Simulation summary

1. marcasite-type RuAs2 (No. 58): LDA volume 16.2 Å³/atom; vs measured: volume 16.61 Å³/atom (diffraction)
2. orthorhombic Al1 Co1 Ge1 (No. 62): PET-OMat-S (machine-learned potential) volume 14.6 Å³/atom
3. monoclinic Br1 Mg1 Sb1 Se2 (No. 12): r²SCAN volume 26.7 Å³/atom
4. MoAs2 (C2/m): mBEEF volume 16.4 Å³/atom; vs measured: MoAs2 (C2): volume 16.77 Å³/atom (diffraction)
5. Al2Se3 (Pna21): PET-OMAD-S+D3(BJ) (machine-learned potential) volume 20.6 Å³/atom; vs measured: Al2Se3 (Cc): volume 24.63 Å³/atom (diffraction)
6. tetragonal As2 Ba1 Na2 Sr1 (No. 115): r²SCAN volume 33.0 Å³/atom
7. monoclinic Ge4 Pd1 Pt3 (No. 6): r²SCAN volume 16.4 Å³/atom
8. orthorhombic Ag2 Ca1 Ga1 Zn1 (No. 44): r²SCAN volume 20.4 Å³/atom
9. Na8P2S (C2/m): r²SCAN volume 22.6 Å³/atom
10. chalcopyrite AgGaTe2: r2SCAN+rVV10 volume 30.1 Å³/atom; vs measured: volume 29.51 Å³/atom (diffraction)
11. C40 TaSi2 (No. 180), at 10 GPa: r²SCAN volume 13.8 Å³/atom; vs measured: TaSi2 (P6422) at ambient pressure: volume 14.47 Å³/atom (diffraction)
12. H4Hg2P2BrCl (Pmm2): MACE-MPA-0+D3(BJ) (machine-learned potential) volume 20.4 Å³/atom
13. orthorhombic Al5 Mo1 Ti2 (No. 25): r2SCAN+rVV10 volume 15.4 Å³/atom
14. Pt8Au (Immm): r2SCAN+rVV10 volume 15.3 Å³/atom
15. cubic Li2 Pd1 Sn1 (No. 225): r2SCAN+rVV10 volume 14.9 Å³/atom
16. monoclinic S1 Se7 Sn3 Zr1 (No. 8): rev-vdW-DF2 volume 26.6 Å³/atom